DFT results

crystal  symmetry  system  functional  remark  result  experiment
cubic Fe$_{4}$N(110) on a cubic CdTe(110) substrate  -  -  r2SCAN+rVV10  this method failed a lab check: work of separation  separation work 1.77 J/m^2  -
V$_{2}$O$_{5}$  Fdd2, #43  -  r2SCAN+rVV10  -  formation enthalpy -2.42 eV per atom  V2O5 (Pmmn): formation enthalpy = -1550 kJ/mol (298 K, Kubaschewski thermochemical tables)
Ti5Ni3  P4/mmm  on the lattice of Ti5Ir3  DFT-PBEsol  -  DOS near E$_{F}$ (about ±0.2 eV) 1.142 states/eV per atom  -
glassy GeSbSe (atomic ratio Ge:Sb:Se = 31:14:55)  -  -  r2SCAN+rVV10  a learned potential made the glass; this method failed its lab check; its conductivities tend to be low  k$_{AF}$ (T = 100 K) 0.161 W m⁻¹ K⁻¹; k$_{AF}$ (T = 150 K) 0.172 W m⁻¹ K⁻¹; k$_{AF}$ (T = 200 K) 0.177 W m⁻¹ K⁻¹; k$_{AF}$ (T = 250 K) 0.179 W m⁻¹ K⁻¹; k$_{AF}$ (T = 400 K) 0.182 W m⁻¹ K⁻¹; k$_{AF}$ (T = 500 K) 0.182 W m⁻¹ K⁻¹  -